DFT results

[GGA-PBEsol] CdHgMg (space group I4mm), wavelength: 300, thickness: 10: smallest eigenvalue of the plasma frequency tensor = 5.18 eV, ωp,mid/ωp,max (principal values) = 1, 300 nm reflectivity = 85 %, plasmonic FOM (−Re ε/Im ε) at 300 nm = 3.95, lightness in CIE L*a*b* colour space = 94, CIE a* = 0.00
[r²SCAN] BaPd3In2 (space group P6/mmm): volume per atom = 22.0 Å³ per atom
[r²SCAN+U fit to orders] MnCoO2 (space group Pna2_1), transition: Curie: paramagnetic Curie temperature θp by total-energy mapping of magnetic orders = -692 K
[r²SCAN+rVV10, with polar phonons by Feynman's polaron] SnCd2Se4 (space group I-4): effective mass of the large electron polaron = 0.144 m0
[r²SCAN] PdCaH (space group P4/mmm): volume per atom = 15.2 Å³ per atom
[HSEsol] Ba2AsCl (space group R-3m): formation energy from the elements = -1.91 eV/atom
[PET-OMAD-S (machine-learned potential)] BiSr2 (space group I4/mmm): bulk modulus B0 = 26 GPa
[GGA-PBEsol] WTiC (space group I-4m2): volume per atom = 12.6 Å³ per atom
[PET-OMAD-S (machine-learned potential)] ZnTe (zinc telluride) (space group P6_3/mmc): energy relative to wurtzite = 257.3 meV/atom
[LDA+U] (001)-oriented ordered Hf0.5Ti0.5O2 surface (space group P2_1), film 15.2 angstroms in thickness: surface IP = 4.39 eV
[GGA-PBEsol] CaB6 (calcium boride) (space group Pm-3m), (110)-oriented surface, film 11.7 angstroms in thickness: surface energy = 3.11 J/m²
[r²SCAN] YSnGe (space group Cmcm): volume per atom = 23.9 Å³ per atom
[r²SCAN] Co2GeSiS6 (space group P4_2cm): magnetic moment per atom = 0.00 μB per atom
[GGA-PBEsol] B2 GaRu (space group Pm-3m): mean density of states in a window of roughly ±0.2 eV centred on EF = 0.888 states/eV per atom, Fermi-surface average of vF = 4.823 10⁵ m/s, directionally averaged bare plasma frequency = 7.538 eV, direction-averaged resistivity scaling figure of merit (ρ0λ) = 5.700 10⁻¹⁶ Ω m²
[r²SCAN] IrNi3Eu2 (space group P6_3/mmc): bulk modulus B0 = 114 GPa
[r²SCAN+rVV10] NiC2N2 (space group Cmcm): formation energy from the elements = 0.30 eV/atom; vs experiment: NiC2N2 (phase not stated): formation enthalpy 30.5 kcal/mol, or 0.265 eV/atom (298 K, precipitated)
[r²SCAN+rVV10] NaPa3O8 (space group C2/m) (remark: without LO-TO splitting): ω_max(Γ) = 662 1/cm
[GGA-PBEsol] Cu2AgLiSe2 (space group P4/nmm): magnetic moment per atom = 0.00 μB per atom
[r²SCAN+rVV10] Ac3Rb2AsS4 (space group P6_3/mmc) (remark: the crystal is unstable): decomposition energy for release of solid S = 3.11 eV per S atom
[GGA-PBEsol] NbC (niobium(IV) carbide) (space group I4/mmm): volume per atom = 11.0 Å³ per atom; vs experiment: NbC (Fm-3m): volume 11.16 Å³/atom (diffraction)
[r²SCAN] Cs2TaSbO6 (space group P21/m): magnetic moment per atom = 0.00 μB per atom
[r²SCAN] Ru2NbZr (space group Fm-3m): ρ = 9.72 g/cm³, cohesive energy per atom = 6.63 eV/atom, total DOS at the Fermi energy = 0.78 per eV per atom
[PBEsol+DMFT at 600 K with a fixed double counting, paramagnetic] AlFe2Mn2B4 (space group Immm), double counting: fixed, kelvin: 600: energy gap from paramagnetic DMFT = 0.0 eV, effective mass enhancement from dynamical mean-field theory = 2.6, DMFT Sommerfeld coefficient Cel/T per formula unit = 91.7 mJ/(mol K²), long-time μ_loc (DMFT) = 1.2 μB, DMFT local moment μ_loc (instantaneous) = 2.21 μB
[r²SCAN] P2TeO7 (space group P2_1): formation energy from the elements = -1.90 eV/atom; vs experiment: P2TeO7 (phase not stated): formation enthalpy -1925.9 kJ/mol (298 K)